Computed values

Compound; Symmetry; System; measured; Method; Remark; Result
H1 Rb1 S1; Pnma, no. 62; -; -; r2SCAN; -; "mass density 2.47 g/cm^3; energy relative to competing phases -149 meV per atom; atomization energy per atom 2.92 eV atom⁻¹"
Cd1 Li1; Fd-3m, no. 227; fixed LiAl cell; -; PBEsol; -; wavenumber of the lowest-lying optical phonon at the Brillouin zone centre (negative if imaginary) 156.6 cm-1
F5 Th1 Tl1; C2/m, no. 12; -; -; HSE06; -; calculated band gap 5.46 eV
As1 Bi1 S1 Te2; P3m1, no. 156; -; -; r2SCAN+D4; -; volume 29.2 Å3/atom
beta1-Cu3Al; -; -; -; r2SCAN, from the optical spectrum; -; intraband plasma frequency 9.29 eV
antifluorite Li2S; -; +1.5% equibiaxial strain in (110); unstrained Li2S (Fm-3m): volume = 15.62 Å³/atom (diffraction); PET-MAD-S 1.6 (machine-learned potential); -; volume 15.7 Å3/atom
Fe1 O2 Rb1; Pna2_1, no. 33; -; -; r2SCAN+U; -; mass density 4.18 g/cm^3
Ba1 Sr1; Pm-3m, no. 221; -; -; PBE; -; bulk modulus K 10 GPa
3R-CaSi2; R-3m, no. 166; -; resistivity = 33.2 μΩ cm (3-layer polytype, polycrystal, 273 K); PBEsol; -; electron-phonon resistivity at 300 K 34.9 micro-ohm cm
half-Heusler LiZnSb; -; -; -; HSE06; -; calculated direct band gap 1.57 eV
B1 Ir1 Li1; Fddd, no. 70; -; -; r2SCAN, from the optical spectrum; -; intraband plasma frequency 1.96 eV
Br6 Pb1 Sn2; C2/m, no. 12; -; -; HSE06 with spin-orbit coupling; -; calculated band gap 2.70 eV
I1 In1; Cmcm, no. 63; -; -; PBEsol; without LO-TO splitting; highest Γ-point phonon frequency 88 cm-1
Mg1 Te2 Zn1; R3m, no. 160; -; -; PBE; -; calculated E_g^dir 1.277 eV
Cl3 I3 Ti2; Cm, no. 8; -; -; r2SCAN+U; -; volume 33.6 Å3/atom
Ag1 Cs2 S4 Ta1; Fddd, no. 70; -; -; PBE; -; "mass density 4.14 g/cm^3; energy relative to competing phases 17 meV per atom; atomization energy per atom 4.13 eV atom⁻¹"
hexagonal NiTe; -; -; -; r2SCAN; -; θ_D from elastic constants 256.2 K
C4 Nb1 Ta1 Ti2; P4/mmm, no. 123; -; -; MACE-MPA-0 (machine-learned potential); -; wavenumber of the lowest-lying optical phonon at the Brillouin zone centre (negative if imaginary) 124.9 cm-1
Li2 Na1 P1; Fm-3m, no. 225; -; -; PET-OMat-S (machine-learned potential); -; "wavenumber of the lowest-lying optical phonon at the Brillouin zone centre (negative if imaginary) 180.5 cm-1; directionally averaged lattice thermal conductivity κ_L at 300 K 2.165 W/mK; κ_l,avg (300 K, no isotope scattering) 2.189 W/mK"
Ag1 Au1 Cu2 Sn2; I4mm, no. 107; superlattice period 1 + 1; -; MACE-MPA-0 (machine-learned potential); -; bulk modulus K 72 GPa
Ar2 F6 I1 Na1; Fm-3m, no. 225; -; -; r2SCAN; -; volume 17.6 Å3/atom
rutile SnO2; P42/mnm; -0.8% biaxial strain in the (001) plane; SnO2 (P42/mnm): band gap = 3.6 eV (n-type); LDA; -; calculated band gap 1.17 eV
Mn6 Pd1 Ru1; P-6m2, no. 187; +1.5% equibiaxial strain in (0001); -; PBE; -; calculated band gap 0.00 eV
cubic K2LiAlF6; -; -; K2LiAlF6 (high-temperature form, P3m1): density = 2.998 g/cm³ (single crystal, X-ray density, X-ray diffraction); r2SCAN0; -; "calculated direct band gap 11.76 eV; mass density 3.20 g/cm^3; energy relative to competing phases -33 meV per atom"
F1 Hg2 I1 Sr1; P4/nmm, no. 129; -; -; r2SCAN+rVV10; -; magnetization M 0.00 μ_B/atom
PtCu3; Pm-3m; +2.4% uniaxial strain along [001]; unstrained PtCu3 (Pm-3m): resistivity = 2.7 μΩ cm (298 K, ordered, phonon part only); PBEsol; -; "wavenumber of the lowest-lying optical phonon at the Brillouin zone centre (negative if imaginary) 136.4 cm-1; phonon-limited in-plane resistivity ρ_ab at 300 K 3.561 micro-ohm cm; ρ_c (phonon-limited, 300 K) 3.728 micro-ohm cm; electron-phonon interaction constant lambda 0.170; electronic mean free path at T = 300 K 27.71 nm"
Cl7 Mn1 W1; P1, no. 1; -; -; a test of r2SCAN+rVV10's magnetic order (no splitting calculated); -; HSE06 mean altermagnetic band splitting 0.000 eV
Mg dopant in Al14Ga18In4N36; -; -; -; VASP (PBE+U); -; "level position in the gap, E_t − E_VBM 0.3122 eV; log10 hole capture coefficient -5.14 cm³/s; E_PL 2.64 eV; radiative capture coefficient for electrons 0.444 10⁻¹³ cm³/s"
ScNbN2; P63/mmc; start: HSE06; -; GW (G0W0@HSE06); -; calculated band gap 0.56 eV
ThCr2Si2-type SrCo2Si2; I4/mmm; -; -; PET-OMAD-S (machine-learned potential); -; volume 15.9 Å3/atom
Hg1 Mg1 S2; P-4m2, no. 115; [001] axis strained uniaxially by -3%; -; revPBE; -; CBM effective mass 0.17 m0
Cu1 Ru1 Ta2; I4/mmm, no. 139; -; -; r2SCAN; -; wavenumber of the lowest-lying optical phonon at the Brillouin zone centre (negative if imaginary) 111.4 cm-1